| crystal | space group | case | functional | remark | result | expt. |
|---|---|---|---|---|---|---|
| tetragonal PtTiGeSi | P4mm, no. 99 | - | LDA | - | formation energy -0.52 eV per atom | - |
| cubic Ta<sub>6</sub>RhSn | Pm-3, no. 200 | - | r2SCAN | - | interband part of Im ε(ω) at a photon energy of 3 eV 17; interband part of Im ε(ω) at a photon energy of 5 eV 12 | - |
| Cr2GeS4 | Fd-3m | - | r2SCAN | - | bulk modulus of elasticity 55.6 GPa | - |
| Ni4Pt7Al | P-1 | - | r2SCAN | - | density of states at the Fermi level with spin-orbit coupling 0.89 per eV per atom; cohesive energy per atom with spin-orbit coupling (SOC) 5.07 eV per atom | - |
| KI | - | K migration by the vacancy mechanism, rock-salt, charge -1 | RPA+ on r2SCAN's orbitals | - | migration energy for a nearest-neighbour jump of 5.02 Å 0.62 eV | - |
| monoclinic NaH<sub>3</sub>Se<sub>2</sub>O<sub>6</sub> | P2<sub>1</sub>/c, no. 14 | - | HSE06 | - | computed VBM–CBM gap 5.99 eV | optical gap = 4.9 eV (single crystal, 298 K, approximate value, optical absorption edge) |
| Ti4Nb3Rh | Pmmm | - | r2SCAN | - | plasma frequency 3.94 eV; √⟨v_F²⟩ 2.74 ×10⁵ m/s; resistivity–mean free path product (ρλ) 9.45 ×10⁻¹⁶ Ω m²; lowest Drude plasma frequency 2.89 eV; largest principal value of ω<sub>p</sub> 5.27 eV; ρλ along the most favorable axis 5.69 ×10⁻¹⁶ Ω m² | - |
| cubic MgAgP | F-43m, no. 216 | - | r2SCAN | without LO-TO splitting | highest phonon wavenumber at q = 0 (without LO–TO splitting) 266 cm-1 | - |
| vacancy-ordered double perovskite Rb2SnCl6 | Fm-3m | - | PET-MAD-S 1.6 (machine-learned potential) | - | volume per atom 29.1 Å^3/atom | volume = 28.94 Å³/atom (diffraction) |
| monoclinic CaC<sub>2</sub>O<sub>4</sub> | C2/m, no. 12 | - | r2SCAN | - | B<sub>0</sub> 49 GPa | - |
| monoclinic CrAlSi | Cm, no. 8 | - | r2SCAN | - | volume per atom 12.7 Å^3/atom | - |
| VCoSiGe | Pmm2 | 1 + 1 superlattice | r2SCAN | - | average DOS within approximately ±0.4 eV of the Fermi level 0.692 states/eV per atom | - |
| cubic Ba<sub>2</sub>CoTeO<sub>6</sub> | Fm-3m, no. 225 | - | r2SCAN+U and HSE06 | - | high-frequency dielectric constant ε<sub>∞</sub> 4.06; lattice contribution to the static dielectric constant 11.8; index of refraction 2.01; birefringence δ 0.000; sub-bandgap reflectance 0.113; electronic polarizability 16.3 Å³ per formula unit | - |
| Cs2ZrCl4Br2 | C2/m | - | PBEsol | - | lowest optical-branch frequency at the BZ center (negative for an imaginary mode) 33.24 cm-1; average electronic part of the relative permittivity 3.344; directionally averaged long-wavelength refractive index 1.829 | - |
| monoclinic La<sub>5</sub>Ti<sub>2</sub>O<sub>12</sub> | C2/m, no. 12 | - | r2SCAN | - | computed VBM–CBM gap 0.00 eV | - |
| orthorhombic Sc<sub>2</sub>W<sub>3</sub>O<sub>12</sub> | - | vanadium replacing Sc | r2SCAN with HSE06 band edges | - | E(+2/+1) - E<sub>VBM</sub> 1.64 eV; E<sub>CBM</sub> - E(+2/+1) 4.11 eV; E(+1/0) - E<sub>VBM</sub> 2.73 eV; donor ionization energy (+1/0) 3.02 eV; acceptor ionization energy (0/−1) 4.32 eV; E<sub>CBM</sub> - E(0/−1) 1.42 eV | - |
| hafnium dodecaboride (110)/rubidium trisulfide (100) interface | - | - | r2SCAN+rVV10 with HSE06 band edges | this method failed a lab check: a barrier's change between two metals on one substrate | n-type Schottky barrier 1.98 eV; p-type Schottky barrier 0.42 eV | - |
| Na6AmO6 | R-3 | - | r2SCAN | - | formation energy -1.88 eV per atom | - |
| monoclinic C<sub>6</sub>H<sub>6</sub>CuN<sub>8</sub>O<sub>4</sub>(10-2) surface | P2<sub>1</sub>/c, no. 14 | terminated by a half layer of H over a half layer of H and CH | r2SCAN+rVV10 | - | surface formation energy 0.19 J m⁻² | - |
| tetragonal BaPtSi<sub>3</sub> | I4mm, no. 107 | neutral Pt vacancy, pure-element reservoirs, 25-atom supercell | r2SCAN | - | energy of formation 3.36 eV | - |
| cubic MgTiRhGa | F-43m, no. 216 | - | r2SCAN | - | vibrational free energy at 50 K 38 meV/atom; vibrational free energy at 100 K 36 meV/atom; vibrational free energy at 200 K 21 meV/atom; vibrational free energy at 298 K -4 meV/atom; vibrational free energy at 600 K -123 meV/atom; vibrational free energy at 1000 K -339 meV/atom | - |
| tetragonal BaV<sub>2</sub>O<sub>2</sub>F<sub>8</sub> | I-42d, no. 122 | - | HSE06 | - | computed VBM–CBM gap 5.85 eV | - |
| RbCuZnSe2 | Cmme | - | r2SCAN+SOC | - | valence-band spin-splitting energy 0.00 meV; VB spin-splitting coefficient α 0.00 eV Å; spin splitting of the conduction band 0.00 meV; conduction-band spin-splitting coefficient α 0.00 eV Å | - |
| Am2O2(CO3) | Cmcm | - | r2SCAN | - | average QTAIM charge of Am 2.11 e; average QTAIM charge of C 2.36 e; average QTAIM charge of O -1.32 e | - |